(10-2)-oriented C9H4MnN2O4 surface (P2_1/c), OH-terminated, with H beneath by r²SCAN+rVV10 => surface energy 0.24 J/m²
Pb1 Se1 Te1 Zn1, two-dimensional crystal, bilayer, 180° twist, Se on top of Zn by rVV10 => binding energy of the two layers 0.310 J/m²
Cr1 Lu3 Mg2 S8 (R-3m) by DFT-r2SCAN => nearest neighbours (Mg–S) 2.41 Å, nearest neighbours (Cr–S) 2.50 Å, nearest neighbours (Lu–S) 2.63 Å
hexagonal WN(0001) grown on perovskite YScO3(110) by r²SCAN+rVV10 (remark: this method failed a lab check: work of separation) => work of separation 2.57 J/m²
Pd1 Pt4 S8 (R-3m) by DFT-HSE06 => calculated band gap 0.00 eV
WSTe/MoSSe heterobilayer by HSE06 with r²SCAN's spin-orbit shift => calculated lower sheet's gap 1.938 eV, calculated upper sheet's gap 1.649 eV
Al1 In1 P2 (P-4m2), P antisite on the Al site by DFT-HSE06 => emission width at 300 K (electron capture at charge +2) 0.33 eV
Pb2FeO2F2 (I4/mmm) by DFT-r2SCAN (remark: without LO-TO splitting) => highest zone-center phonon frequency 441 cm⁻¹
MoTa2Se3Te3 (P3m1) by SCAN+rVV10 => volume 23.9 Å³ per atom
Al5 W1 (P6_322) by r²SCAN+SOC (remark: The undoped crystal's own electrons and holes change the coefficient by 10 μV/K or more up to 10²¹ per cm³ at 300 K, up to 10²¹ at 600 K and up to 10²¹ at 900 K, and the second set's often at heavier doping and lower temperature too. Those values, of which some even have their sign reversed, hang on the overlap, and on giving electrons and holes the same relaxation time. HSE06 gives these bands no gap) => undoped conductivity over relaxation time (a, 300 K) 360 ×10¹⁸ per Ω m s, undoped conductivity over relaxation time (a, 600 K) 360 ×10¹⁸ per Ω m s, undoped conductivity over relaxation time (a, 900 K) 360 ×10¹⁸ per Ω m s, undoped conductivity over relaxation time (c, 300 K) 260 ×10¹⁸ per Ω m s, undoped conductivity over relaxation time (c, 600 K) 260 ×10¹⁸ per Ω m s, undoped conductivity over relaxation time (c, 900 K) 260 ×10¹⁸ per Ω m s
Cd6 S3 Se1 Te2 (Cm) by Stillinger-Weber (force field) => volume 28.1 Å³ per atom
Al2 As1 Ga3 N1 P3 (C222_1) by DFT-r2SCAN => lattice constant a 5.312 Å, lattice constant b 26.09 Å, lattice constant c 5.312 Å, density 4.014 g/cm³, mean distance to the nearest neighbour 2.170 Å, shortest distance from As to its first shell of neighbours 2.445 Å
F8 Na2 Tl1 Y1 (Pmmm) by DFT-r2SCAN => energy above hull 10 meV/atom, cohesive energy 4.47 eV/atom, density 5.24 g/cm³, formation energy with spin-orbit coupling -3.172 eV/atom
Im-3m Mo(100) on Fm-3m TiN(100), fit 2 by r²SCAN+rVV10 => work of separation 5.21 J/m², shortest distance across 2.09 Å, contact potential 1.28 eV
Pd1 Tl1 Yb1 (P-62m) by DFT-r2SCAN => interband ε2 (0.5 eV) 90, interband ε2 (0.75 eV) 67, interband ε2 (1 eV) 47, interband ε2 (1.25 eV) 26, interband ε2 (1.5 eV) 26, interband ε2 (2 eV) 14
In1 Na2 S4 Sc1 (P2/m) by DFT-r2SCAN => energy above hull 18 meV/atom, cohesive energy 4.09 eV/atom, density 3.36 g/cm³
Au6 Ra2 Th1 (P6/mmm) by DFT-r2SCAN => formation energy -0.74 eV per atom
Fe4 Ir1 Rh1 Si2 (P-4m2) by DFT-PBEsol => volume 11.8 Å³ per atom
Au3 Ca1 Ge1 (I4mm) by DFT-r2SCAN => mean Bader charge (Ca) 1.52 e, mean Bader charge (Au) -0.62 e, mean Bader charge (Ge) 0.34 e
Y8BiSb3Te4 (R-3m) by r²SCAN+rVV10 => absorption of a small sphere in water (400 to 700 nm) 11 μm²/μm³, absorption of a small sphere in water (700 to 1350 nm) 17 μm²/μm³
monolayer TiS3 on 1T-TaS2 by r²SCAN+rVV10 => unrelaxed work of separation 0.301 J/m², spacing 3.276 Å, work function of the contact 5.201 eV
Ca1 O8 Si3 Zn1 (P-1) by DFT-r2SCAN => distance to the next valence band 0.07 eV
GeRu2O7 (C2221) by r²SCAN+rVV10 => density 6.38 g/cm³, cohesive energy 5.06 eV/atom
Ba2 Pd1 Sr3 (Immm) by MACE-MPA-0 (machine-learned potential) => volume 50.1 Å³ per atom
ScZrCoRu (P4mm) by DFT-r2SCAN => magnetisation 0.074 T, spin polarisation at Fermi level 28 %
Se1 Sn1 (R3m) by r²SCAN+rVV10 => field gradient Vzz (Sn) -0.72 ×10²¹ V/m², field gradient's asymmetry (Sn) 0.00, field gradient Vzz (Se) -0.53 ×10²¹ V/m², field gradient's asymmetry (Se) 0.00
Fe1 O11 P3 (C2/c), T/K = 600 by r²SCAN+U => frequency below which heat is carried (50%) 54 cm-1, frequency below which heat is carried (90%) 217 cm-1
Al2 Sc1 Zr1 (P4/mmm) by DFT-r2SCAN => unscreened plasma energy of free electrons 4.33 eV, least unscreened plasma energy over polarisations 3.77 eV, lowest plasmon 15.51 eV, sunlight absorbed by an opaque piece 45 %, daylight through a 10 nm film 26 %, width of hyperbolic range 0.00 eV
Al1 Sb1 (P4_2/mnm) by r²SCAN+rVV10 => field gradient Vzz (Al) 0.58 ×10²¹ V/m², field gradient's asymmetry (Al) 0.25, quadrupole coupling size (Al) 2.04 MHz, highest NQR line (Al) 0.606 MHz, field gradient Vzz (Sb) 0.91 ×10²¹ V/m², field gradient's asymmetry (Sb) 0.10
B1 Br2 K1 O3 Zn2 (R32), Sb incorporated on the Zn sublattice, 1 in every 14 substituted by vdW-DF2 => calculated widest gap near the Fermi level 2.563 eV, calculated gap between filled and empty levels 0.000 eV [experiment: undoped B1 Br2 K1 O3 Zn2 (R32): optical gap = 5.93 eV (UV absorption)]
IrSb (P63/mmc) by PBEsol+SOC => plasma energy 6.2 eV, root mean square Fermi speed 0.75 ×10⁶ m/s, coupling weighted logarithmic mean phonon energy 7.8 meV, coupling weighted root mean square phonon energy 10 meV, lambda times mean square phonon energy 100 meV², phonon energy below which half of lambda lies 6.8 meV
Li2Mn3TeO8 (C2/c) by r²SCAN+U => mean electron effective mass 5.80 electron masses